r²SCAN+rVV10 run on non-crystalline hafnium aluminum silicon oxide (Al/(Hf+Al+Si) = 0.39, Si/(Hf+Al+Si) = 0.11) (remark: a learned potential made the glass) finished: S_vib(300 K) = 2.06 k_B per atom, zero-point energy = 80.1 meV per atom
r²SCAN+rVV10 run on non-crystalline tantalum titanium oxide (Ti/(Ta+Ti) = 0.49) (remark: a learned potential made the glass) finished: S_vib(300 K) = 2.26 k_B per atom, zero-point energy = 73.3 meV per atom
r²SCAN+rVV10 run on Tl3BiTe (P21/m) finished: E_above_hull = 33 meV per atom, crystal binding energy relative to isolated atoms = 2.60 eV atom⁻¹, density of states at the Fermi level = 0.06 per eV per atom, Sommerfeld constant without mass enhancement = 0.70 mJ/(mol K²), ρ = 9.31 g/cm^3, formation energy per atom including spin-orbit coupling = -0.148 eV atom⁻¹
r²SCAN run on tetragonal Mn6CoPt (P4/mmm) finished: E_above_hull = 74 meV per atom, crystal binding energy relative to isolated atoms = 3.97 eV atom⁻¹, density of states at the Fermi level = 0.36 per eV per atom, Sommerfeld constant without mass enhancement = 6.88 mJ/(mol K²), ρ = 9.00 g/cm^3, formation energy per atom including spin-orbit coupling = -0.248 eV atom⁻¹
r²SCAN+rVV10 run on monoclinic PtP2S6 (C2) finished: vibrational contribution to the entropy at 50 K = 19.8 J/(mol K), vibrational contribution to the entropy at 100 K = 63.9 J/(mol K), vibrational contribution to the entropy at 200 K = 152.1 J/(mol K), vibrational contribution to the entropy at 298 K = 221.4 J/(mol K), vibrational contribution to the entropy at 600 K = 363.6 J/(mol K), vibrational contribution to the entropy at 1000 K = 474.3 J/(mol K)
r²SCAN run on orthorhombic La2CuAu (Pmc2_1) finished: E_above_hull = 12 meV per atom, crystal binding energy relative to isolated atoms = 4.32 eV atom⁻¹, density of states at the Fermi level = 0.53 per eV per atom, Sommerfeld constant without mass enhancement = 4.96 mJ/(mol K²), ρ = 8.47 g/cm^3, formation energy per atom including spin-orbit coupling = -0.541 eV atom⁻¹
r²SCAN run on CeMn2GeN (Cmcm) finished: E_above_hull = 0.0 meV per atom, crystal binding energy relative to isolated atoms = 4.68 eV atom⁻¹, density of states at the Fermi level = 0.16 per eV per atom, Sommerfeld constant without mass enhancement = 1.85 mJ/(mol K²), ρ = 6.91 g/cm^3
r²SCAN run on monoclinic SrAu3Ge3 (P2_1/m) finished: E_above_hull = 137 meV per atom, crystal binding energy relative to isolated atoms = 3.65 eV atom⁻¹, density of states at the Fermi level = 0.29 per eV per atom, Sommerfeld constant without mass enhancement = 4.83 mJ/(mol K²), ρ = 9.02 g/cm^3, formation energy per atom including spin-orbit coupling = -0.275 eV atom⁻¹
r²SCAN run on cubic YbGa (Pm-3m) finished: heat capacity at constant volume (50 K) = 27.4 J/(mol K), heat capacity at constant volume (100 K) = 41.8 J/(mol K), heat capacity at constant volume (200 K) = 47.6 J/(mol K), heat capacity at constant volume (298 K) = 48.8 J/(mol K), heat capacity at constant volume (600 K) = 49.6 J/(mol K), heat capacity at constant volume (1000 K) = 49.8 J/(mol K)
r²SCAN run on rhombohedral Sc2CS (R-3m) finished: E_above_hull = 0.0 meV per atom, crystal binding energy relative to isolated atoms = 6.21 eV atom⁻¹, density of states at the Fermi level = 0.03 per eV per atom, Sommerfeld constant without mass enhancement = 0.24 mJ/(mol K²), ρ = 3.65 g/cm^3
r²SCAN+rVV10 run on monoclinic Ba8GeN2 (C2/m) finished: E_above_hull = 106 meV per atom, crystal binding energy relative to isolated atoms = 3.28 eV atom⁻¹, density of states at the Fermi level = 0.42 per eV per atom, Sommerfeld constant without mass enhancement = 10.9 mJ/(mol K²), ρ = 3.45 g/cm^3
r²SCAN run on Ni3Ir (Pm-3m) finished: E_above_hull = 51 meV per atom, crystal binding energy relative to isolated atoms = 5.23 eV atom⁻¹, density of states at the Fermi level = 1.36 per eV per atom, Sommerfeld constant without mass enhancement = 12.84 mJ/(mol K²), ρ = 13.13 g/cm^3, formation energy per atom including spin-orbit coupling = 0.033 eV atom⁻¹
PBEsol run on hexagonal Ag3In (P-6m2) finished: lowest Γ-point phonon frequency excluding acoustic modes (imaginary reported as negative) = 56.37 cm^-1, linear CTE α_avg (300 K) = 21.57 ppm/K, linear thermal expansivity normal to the c-axis at 300 K = 25.97 ppm/K, CTE ∥ c at 300 K = 12.78 ppm/K, Gruneisen gamma at 300 K = 2.714, molar heat capacity at constant pressure and 300 K = 103.60 J/(mol K) [measured: Ag3In (alloy, P63/mmc): linear thermal expansion coefficient = 18.63 10⁻⁶/K (343 to 523 K, thermomechanical analysis)]
r²SCAN run on monoclinic Cu3Ag (C2/c) finished: E_above_hull = 105 meV per atom, crystal binding energy relative to isolated atoms = 3.53 eV atom⁻¹, density of states at the Fermi level = 0.27 per eV per atom, Sommerfeld constant without mass enhancement = 2.56 mJ/(mol K²), ρ = 9.54 g/cm^3
PBEsol+DMFT run on Ti3Mo2 (R-3m) finished: electronic specific-heat coefficient γ = 18.140 mJ/(mol K²) [measured: Ti0.6Mo0.4 (alloy, Im-3m): Sommerfeld coefficient = 6.1 mJ/(mol K²) (quenched, nominal composition, low-temperature specific heat)]
r²SCAN run on CuMg6ZnO8 (P4/mmm) finished: E_above_hull = 36 meV per atom, crystal binding energy relative to isolated atoms = 4.89 eV atom⁻¹, density of states at the Fermi level = 0.06 per eV per atom, Sommerfeld constant without mass enhancement = 2.2 mJ/(mol K²), ρ = 4.47 g/cm^3